crystal & symmetry & case & lab value & functional & remark & computed band gap [eV] \\
\hline
VZrSe4 & P2/m & free-standing 2D crystal, 2 layers & - & HSE06+D3(BJ) & - & 0.00 \\
Rb3Ag3MgCl8 & R-3m & - & - & HSE06 & - & 4.32 \\
MgTe & P42/mnm & - & MgTe (zincblende, F-43m): band gap = 3.4 eV (direct, low temperature) & LDA (VWN) & - & 2.19 \\
Al4Gd3SmO12 & Pm & - & - & HSE06 & 4f levels left out & 6.61 \\
NiCsO2 & I-42d & - & - & r2SCAN+U & - & 1.72 \\
Ba2MgCd3Ge4 & C222 & - & - & HISS & - & 0.00 \\
ScAuSeS & P3m1 & - & - & DD-r2SCANH with spin-orbit coupling & - & 1.66 \\
Nb2TiTe2Se4 & Cm & - & - & HSE06 & - & 0.00 \\
Co5RuTa2 & Cmmm & - & - & N12 & - & 0.00 \\
In2PdZr & P4/mmm & (110)-oriented surface, 4.5 Å film & - & HSE06 & - & 0.00 \\
SrCuO2 & Cmcm & - & optical gap = 1.42 eV (roughly, for light polarised along the Cu–O chains, at 300 K, by optical absorption and photoreflectance, on a single crystal) & r2SCANh & - & 2.67 \\
GeAsTe3 & P-31m & - & - & GW (G0W0 from r2SCAN) & - & 0.69 \\
MoTe2O7 & P21/c & - & - & HSE06 & - & 4.04 \\
Hg2Zn2SSe2Te & Amm2 & - & - & B1WC & doubtful: the gap is so narrow that the bands may be crossed or inverted & 0.08 \\
CrMgAgF6 & P-31c & - & - & r2SCAN+U & - & 3.28 \\
NiAu2In2 & P-3m1 & - & - & PBEsol+DMFT & - & 0.00 \\
Sc2LaSi3 & P4/mmm & - & - & r2SCAN & - & 0.00 \\
GaB4As3PSb & P1 & +2% biaxial strain in the (100) plane & - & TM & - & 0.82 \\
Pb2FeC6As6 & P-31m & - & - & rVV10 & - & 0.00 \\
Ta5PaBa3O18 & P321 & - & - & DD-r2SCANH with spin-orbit coupling & - & 6.63 \\
Al3Zn4 & P63/m & (0001)-oriented surface, 6.9 Å film & - & HSEsol & - & 0.00 \\
ZnSiP2 & Pna21 & +1.5% uniaxial strain along [100], other dimensions held & unstrained ZnSiP2 (chalcopyrite, I-42d): band gap = 2.07 eV (pseudodirect) & PBEsol & - & 1.40 \\
rhombohedral TaAgO3 & R3c & on the r2SCAN structure & - & r2SCANh & - & 3.18 \\
B3PSb2 & P3m1 & - & - & HISS+SOC & - & 1.16 \\